{"compound": "Fe2(SeO3)3 (ferric selenite)", "space_group": "P63/m", "lab value": "a = 7.872, c = 7.326 Å (single crystal, single-crystal X-ray diffraction)", "method": "AM05", "lattice constant a [Å]": 8.054, "lattice constant c [Å]": 7.391}
{"compound": "KBeGaBr4", "space_group": "P21/m", "method": "r2SCAN+rVV10", "computed least direct gap [eV]": 4.30}